{"compound": "PtAsSe4", "space_group": "C2/m", "method": "r²SCAN+rVV10", "width of hyperbolic range [eV]": 0.15, "mean interband ε2 from 800 to 2500 nm": 11}
{"compound": "amorphous O-Al-Mg (28.6 at.% Al and 14.3 at.% Mg, balance O)", "system": "N interstitial defect (N_i), site-to-site average", "method": "HSE06", "remark": "this method failed its lab check; a learned potential made the glass", "effective correlation energy U (charge 0) [eV]": 0.25, "effective correlation energy U (charge -1) [eV]": 0.91, "effective correlation energy U (charge -2) [eV]": -0.27}
{"compound": "Al8ZnPd2", "space_group": "C2/m, No. 12", "method": "r2SCAN", "nearest neighbours (Al–Al) [Å]": 2.46, "nearest neighbours (Pd–Al) [Å]": 2.56, "nearest neighbours (Zn–Al) [Å]": 2.56}
{"compound": "mercury thioindate thiospinel", "method": "r2SCAN", "volume [Å³/atom]": 23.4, "expt.": "volume 22.57 Å³/atom (diffraction)"}
{"compound": "RbAg2TeBr8", "space_group": "P-1", "method": "r²SCAN+rVV10", "volume [Å³/atom]": 31.4}
{"compound": "CaGe2O5", "space_group": "Pbam", "system": "La on Ca's site, in the growth that favours it most", "method": "r²SCAN with HSE06 band edges", "formation energy with Fermi level at valence band top (charge +1) [eV]": -3.06, "formation energy with Fermi level at valence band top (charge 0) [eV]": 1.78}
{"compound": "W2TaN3", "space_group": "P31m, No. 157", "method": "r2SCAN", "volume [Å³/atom]": 12.1}
{"compound": "CuNa2KF8", "space_group": "P-1, No. 2", "method": "r2SCAN", "field gradient Vzz (K) [×10²¹ V/m²]": 1.47, "field gradient's asymmetry (K)": 0.34, "quadrupole coupling size (K) [MHz]": 2.14, "highest NQR line (K) [MHz]": 1.09, "field gradient Vzz (Na) [×10²¹ V/m²]": -0.97, "field gradient's asymmetry (Na)": 0.85}